Calculated properties

compound & functional & volume [Å3/atom] & measured \\
\hline
zeta-V$_2$O$_5$ & r2SCAN meta-GGA & 12.5 & V2O5 (Pmmn): volume = 12.80 Å³/atom (292 K, diffraction) \\